r²SCAN run on BiAg₄Sb (F4̄3m, no. 216) finished: volume = 21.2 Å³/atom
HSE06 run on MgCu₂GeSe₄ (I4̄, no. 82) finished: volume = 22.9 Å³/atom
r²SCAN run on IrN2 (P21/c) finished: volume = 9.2 Å³/atom
HISS+SOC run on Ag₄NaCl₅ (I4/mmm, no. 139), +1.5% uniaxial strain along [001] finished: volume = 21.9 Å³/atom
SG4 run on Hf2WAl3 (R-3m), -1.5% uniaxial strain along [0001] finished: volume = 17.1 Å³/atom
r2SCAN+rVV10 run on SbF₃ (antimony trifluoride) (P4/nmm, no. 129), no spin finished: volume = 15.7 Å³/atom; vs experiment: SbF3 (Ama2): volume 16.76 Å³/atom (diffraction)
RPBE run on rock-salt tantalum carbide (Fm3̄m, no. 225) finished: volume = 11.3 Å³/atom; vs experiment: volume 11.04 Å³/atom (diffraction)
PET-OMat-S (machine-learned potential) run on LaCuRhGe2 (I-4m2) finished: volume = 18.8 Å³/atom